hexagonal Ga3Ir2Ti3 in P-62m, no. 189 by DFT (r2SCAN) => highest phonon energy 42 meV
tetragonal Ta2La2O5Se2 in I4/mmm, no. 139 by DFT (r2SCAN) => lattice constant a 4.083 Å, lattice constant c 23.42 Å
tetragonal AgBSe2 in I-42d, no. 122 by hybrid DFT (HSE06) => mean electron mass 0.35 m_e
IrFeCa2O6 double perovskite by DFT (r2SCAN) => net moment 0.00 μB/atom
KNaSi2O5 in P21/c by hybrid DFT (HSE06) => calculated least direct gap 6.51 eV
rhombohedral ZnSnO3 (zinc tin trioxide) in R-3c, no. 167 by DFT (r2SCAN) => energy of formation -1.73 eV/atom
zircon-type lutetium(III) phosphate by rVV10 => energy of formation -3.10 eV/atom; vs measured: formation enthalpy -1956 kJ/mol (powder, 298.15 K, oxide-melt solution calorimetry)
RhIn6Ge2 in P-62m by DFT (r2SCAN) => resistivity times mean free path along worst axis 20.4 ×10⁻¹⁶ Ω m²
monoclinic NiAg2Br6 in P2_1/c, no. 14 by hybrid DFT (HSE06) => calculated band gap 0.32 eV
monoclinic Cu6MnGe2 in C2/m, no. 12 by DFT (r2SCAN) => states at the Fermi level 0.32 per eV per atom
spinel zinc thiochromite, (110) slab, half a layer of S termination above half a layer of Cr, half a layer of S and ZnCrS2 by DFT (r2SCAN) => outer atoms move out from slab middle (S) 0.03 Å
monoclinic C11H17NO2 in P2_1, no. 4 by r2SCAN+rVV10 => electron mass (along b) 0.85 m_e, electron mass (along a) 3.5 m_e
tetragonal Pd21Ge8 in I4_1/a, no. 88, (101) slab, Pd termination above Pd2Ge by DFT (r2SCAN) => work function 4.67 eV
tetragonal FeK6Br8 in I4/mmm, no. 139 by r2SCAN+U+rVV10 => magnetisation 0.087 T
monoclinic Cu3Pt in C2/m, no. 12 by MACE-MPA-0 (machine-learned potential) => lowest optical phonon at the zone centre (negative if imaginary) 94.26 cm⁻¹
MnRuIrSi in F-43m by DFT (r2SCAN) => permittivity at 633 nm (ε1) 9.1, permittivity at 633 nm (ε2) 25